HSE06 gives Cs<sub>2</sub>H<sub>6</sub>KN<sub>3</sub> (space group Cm, No. 8) an E<sub>f</sub> of -0.33 eV per atom.
r2SCAN predicts that the amorphous SiO<sub>2</sub>/largely crystalline HfO<sub>2</sub> stack with an La–Ta oxide layer, 50% La and 50% Ta (remark: a learned potential made the glass) has a threshold-voltage change (ΔV<sub>TH</sub>) of -0.384 V, a thickness gain of 3.129 Å and a ΔE per cation vs. crystalline oxide of -0.295 eV.
HSE06 gives La<sub>3</sub>N<sub>3</sub>O<sub>9</sub>Sc<sub>2</sub>Si<sub>3</sub> (space group R-3c, No. 167) a volume of 12.6 A^3/atom.
ωB97X predicts that PbSSe (space group Ima2, No. 46) (remark: doubtful: the cell and its end members may not have kept one structure) has an excess enthalpy over a mechanical mixture of I4/mcm PbSe<sub>2</sub> and I4/mcm PbS<sub>2</sub> of 15.02 meV per atom.
PBEsol gives F<sub>6</sub>LuW (space group Fm-3m, No. 225) a compression modulus of 98 GPa.
r2SCAN gives Hf<sub>3</sub>Ir<sub>2</sub>Rh (space group P4/mmm, No. 123) a N(E<sub>F</sub>) of 0.64 per eV per atom.
r2SCAN gives GeO<sub>8</sub>SrV<sub>2</sub> (space group C2/c, No. 15) (T = 600 K) a median mean free path of heat-carrying phonons of 10 nm, a v<sub>median</sub> of heat-carrying phonons of 2.7 km/s and a median lifetime of heat-carrying phonons of 3.1 ps.
Experimentally, H3LiO6Se2 (Pc) has a volume of 10.77 Å³/atom (diffraction). r2SCAN0 predicts that H<sub>3</sub>LiO<sub>6</sub>Se<sub>2</sub> (space group Pc, No. 7) has a volume of 10.6 A^3/atom.
r2SCAN-L gives CuRh<sub>3</sub> (space group R-3m, No. 166) an electronic density of states near the Fermi level (within about 0.2 eV) of 1.175 states/eV per atom and an average electron speed at the Fermi level of 4.222 10⁵ m/s.
PBE0 gives Cs2ThBr5I (space group I4mm) (-1.6% uniaxial strain along [100]) (remark: without LO-TO splitting) a highest phonon wavenumber at q = 0 (without LO–TO splitting) of 188 cm-1.
GLLB-SC gives ordered In<sub>0.5</sub>Al<sub>0.5</sub>Se (space group I-42d, No. 122) an effective mass of electrons of 0.39 mₑ.
r2SCAN+U gives Li3CoO3 (space group P-1) a net magnetization of 0.00 Bohr magnetons per atom.
HSE06 predicts that Ba<sub>3</sub>Si<sub>2</sub>Te<sub>2</sub> (space group P2/c, No. 13) has a calculated minimum direct band gap of 1.56 eV and a calculated E<sub>gap</sub> with SO coupling of 1.52 eV.
r2SCAN+rVV10 predicts that NdPt<sub>2</sub>(110) (Fd-3m) on ZnS(110) (F-43m) (remark: this method failed a lab check: work of separation) has an interface separation energy of 1.52 J/m².
r2SCAN+rVV10 with HSE06 band edges gives the point defect Mg<sub>In</sub> in As<sub>4</sub>CdIn<sub>4</sub>Se (space group R3m, No. 160) (site at 0 0 0.6, multiplicity 3, Wyckoff letter a) a (0/-) level relative to the valence band maximum of 0.04 eV and a (0/-) level's depth below the conduction band minimum of 0.39 eV.
r2SCAN, against HSE06's band edges predicts that the point defect Ni<sub>Si</sub> in Cu<sub>2</sub>SSiTe<sub>3</sub>Zn (space group Cm, No. 8) has a depth of the donor charge transition level from the CBM of 1.05 eV, an acceptor charge transition level referenced to the VBM of 0.46 eV, a depth of the defect's deepest level from the nearer band edge of 0.46 eV, a defect PL peak position of 0.59 eV and a classical capture barrier height in the configuration coordinate diagram of 1.70 eV.